crystal & symmetry & case & functional & remark & result & experimental value \\
\hline
rock-salt BaSe & - & - & DFT-LDA & - & mean electron mass 0.38 electron masses & - \\
orthorhombic Hf1 Ru1 Si1 & No. 46 & - & DFT (PBE) & - & energy of formation -0.93 eV per atom & - \\
hexagonal Pd1 Sb1 U1 & No. 186 & - & r2SCAN meta-GGA & - & energy of formation -0.77 eV per atom & - \\
Ga2Al2PAs3 & P-4m2 & -1% biaxial strain in the (001) plane & r2SCAN meta-GGA & - & calculated smallest direct gap 1.633 eV & - \\
monoclinic Cr2 Cu1 O7 & No. 15 & - & DFT (PBE) & - & density 2.81 g/cm³; energy above competing phases -18 meV/atom; cohesive energy 4.85 eV/atom & - \\
trigonal Ba1 Be1 Ge1 O4 & No. 143 & - & r2SCAN meta-GGA & - & density 4.60 g/cm³; cohesive energy 5.57 eV/atom & - \\
antifluorite Be$_{2}$C & - & under uniaxial strain of +1.6% in the [111] direction, other dimensions fixed & DFT (PBEsol) & - & calculated band gap 1.05 eV & - \\
tetragonal Ga1 Ge1 Li1 O4 & No. 82 & temperature: 300 & PET-MAD, anharmonic (SCPH), static frequency at 300 K, on a structure that the potential relaxed and DFT didn't & - & static frequency of the lowest optical mode at Γ at 300 K by SCPH in a learned potential 201 cm⁻¹ & - \\
cubic Cl6 Co1 Rb2 & No. 225 & - & r²SCAN+U & - & density 3.12 g/cm³; energy above competing phases 106 meV/atom; states at Fermi level 0.70 per eV per atom & - \\
rhombohedral Cl1 In1 Se1 & No. 160 & - & r²SCAN+rVV10 & - & density 4.77 g/cm³; cohesive energy 3.22 eV/atom & Cl1 In1 Se1 (CdCl2 type, R-3m): density 4.52 g/cm³ (experimental density, not X-ray) \\
tetragonal ZrO$_{2}$ & - & - & DFT (PBEsol) & - & lattice constant a 3.587 Å; lattice constant c 5.176 Å; density 6.145 g/cm³; mean distance to the nearest neighbour 2.077 Å; shortest distance from Zr to its first shell of neighbours 2.077 Å; longest distance from Zr to its first shell of neighbours 2.077 Å & a = 3.599, c = 5.159 Å (powder X-ray diffraction), density 6.1 g/cm³ (tetragonal) \\
HgIn2S4 & I-4 & - & HSE06 hybrid DFT & - & net moment 0.00 μB per atom & - \\
tetragonal Au1 In1 Pd2 & No. 139 & - & DFT (PBEsol) & - & phonon-limited resistivity at 300 K along the best direction 2.67 μΩ cm; ratio of the highest to the lowest resistivity by direction 2.03; phonon-limited resistivity at 77 K by Ziman's formula 0.79 μΩ cm; rise of the phonon-limited resistivity with temperature at 300 K 0.35 % per K; Drude lifetime of the electrons at 300 K 28.1 fs; plasma energy in PBEsol 6.57 eV & - \\
rhombohedral As2 Cu2 F6 Ra5 & No. 166 & - & r2SCAN meta-GGA & - & least direct gap in r2SCAN, from whose bands the model starts 0.75 eV & - \\
hexagonal As1 Li3 & No. 194 & +3% uniaxial strain parallel to [0001] & DFT (PBEsol) & - & mean transverse strain -0.101 % & - \\
tetragonal Al2 Ga1 In1 N4 & No. 82 & - & PW91 & doubtful: it includes the strain energy of another functional's geometry & energy of formation -0.95 eV per atom & - \\
LaMgAsI2 & P2/m & - & r²SCAN+rVV10 & - & net moment 0.00 μB per atom & - \\
Mn3GeS4 & I4/mmm & - & r²SCAN+rVV10 & - & density-of-states mass of the electrons 0.54 mₑ; electron mass in the lightest direction 0.29 mₑ; electron mass in the heaviest direction 1.40 mₑ; electrons' distance to the next band at their edge 0.10 eV; density-of-states mass of the holes 0.41 mₑ; hole mass in the lightest direction 0.11 mₑ & - \\
monoclinic Al1 I3 In2 Te1 (10$\bar{1}$) & No. 4 & - & band alignment in G0W0 (on r²SCAN's bands) & - & surface ionisation energy by G0W0 5.70 eV; surface electron affinity by G0W0 at the most stable face 3.37 eV & - \\
monoclinic As1 H3 O4 & No. 4 & - & r2SCAN meta-GGA & - & density 2.33 g/cm³; energy above competing phases 44 meV/atom; cohesive energy 3.74 eV/atom & - \\
hexagonal N2 Nb1 Ti1 & No. 187 & - & PET-OMAD-S (machine-learned potential) & without LO-TO splitting & top optical phonon 626 cm⁻¹ & - \\
rhombohedral Pb3 S2 Se2 Sr1 & No. 166 & - & DFT (PBE) & - & calculated band gap 0.81 eV & - \\
LiZn2AlTe4 & I-42m & - & r²SCAN+rVV10 & - & density 4.88 g/cm³; cohesive energy 3.02 eV/atom & - \\
β-NaFeO$_{2}$ & - & transition: Néel & r²SCAN+U fit to orders, mean field & - & mean-field Néel temperature by the fit to orders 1138 K & - \\
orthorhombic Mg1 S3 Th1 & No. 62 & - & r2SCAN meta-GGA & - & density 5.44 g/cm³; energy above competing phases 32 meV/atom; cohesive energy 5.33 eV/atom & - \\
0.5 µm of GaAs, doped to 1e15 cm⁻³ & - & - & PBE phonon scattering with HSE06-matched bands in an energy-diffusion equation & - & electrons' drift velocity at breakdown 0.513 10⁷ cm/s & - \\
2H-SnS$_{2}$ & No. 164 & Sb$_{\mathrm{Sn}}$ center, (0001)-oriented, in-plane biaxial strain of -1.6%, 1 of 18 sites doped & vdW-DF-C09 & doubtful: it includes the strain energy of another functional's geometry & substitution energy 1.08 eV & - \\
rhombohedral Hg1 Ni3 Rb1 S2 & No. 166 & - & DFT (PBEsol) & - & resistivity at 300 K of a square wire 8 nm wide 11.6 μΩ cm & - \\
tetragonal Cd1 Ti1 & No. 129 & - & r2SCAN meta-GGA & - & density 7.08 g/cm³; energy above competing phases -8 meV/atom; cohesive energy 2.95 eV/atom; states at Fermi level 0.58 per eV per atom & - \\
ScPtBi & F-43m & - & r2SCAN meta-GGA & - & energy to give off solid Sc 2.42 eV per atom & - \\
orthorhombic Pt7 Si1 Zn1 & No. 38 & - & r2SCAN meta-GGA & - & bulk modulus 238 GPa & - \\
monoclinic O2 Pb1 Sr1 & No. 9 & - & HSE06 hybrid DFT & - & calculated least direct gap 2.39 eV & - \\